Computed values

rhombohedral Sc$_{8}$Ge$_{3}$PTe$_{4}$ (R$\bar{3}$m, No. 166) | DFT (r2SCAN) | interband contribution to ε$_{2}$ at 3 eV: 12 | interband contribution to ε$_{2}$ at 5 eV: 8.4
bismuthinite (Bi2S3) (Pnma), on the r2SCAN+rVV10 structure | DFT (r2SCAN) | electronic dielectric constant: 11.9; vs experimental value: electronic permittivity = 10.9 (orthorhombic)
tetragonal SrVCoAs$_{2}$ (I$\bar{4}$m2, No. 119) | DFT (r2SCAN) | free-carrier plasma frequency: 2.14 eV | RMS Fermi velocity: 2.80 ×10⁵ m/s | resistivity–mean free path product (ρλ): 31.7 ×10⁻¹⁶ Ω m² | minimum plasma frequency: 1.00 eV | max. plasma freq.: 2.52 eV | resistivity–mean free path product along the best axis: 22.5 ×10⁻¹⁶ Ω m²
tetragonal Sr$_{8}$PdBi$_{5}$ (I$\bar{4}$, No. 82) | r2SCAN+rVV10 | electronic density of states at the Fermi level N(E$_{F}$): 0.63 per eV per atom
NiGaSi (F-43m) | DFT (r2SCAN) | mean Ni Bader volume: 13.5 Å3 | mean Ga Bader volume: 12.9 Å3 | mean Si Bader volume: 15.1 Å3
monoclinic MnHfO$_{4}$ (P2/c, No. 13) | r2SCAN with spin–orbit coupling | MCA constant: 0.10 MJ/m³ | magneto-crystalline anisotropy energy E$_{MCA}$: 0.040 meV per magnetic atom
gaspéite (NiCO$_{3}$) | r2SCANh | spin magnetic moment of Ni: 1.72 μB; vs experimental value: ordered moment = 1.9 μB (for Ni, at 4.5 K, by neutron diffraction, on a powder)
trigonal Ta$_{3}$Fe$_{8}$Ga (P3m1, No. 156) | DFT (r2SCAN) | partial DOS of Ta 5d states at E$_{F}$ per eV and Ta atom: 0.69 | partial DOS of Fe 3d states at E$_{F}$ per eV and Fe atom: 0.48 | partial DOS of Ga 4s states at E$_{F}$ per eV and Ga atom: 0.017 | partial DOS of Ga 4p states at E$_{F}$ per eV and Ga atom: 0.24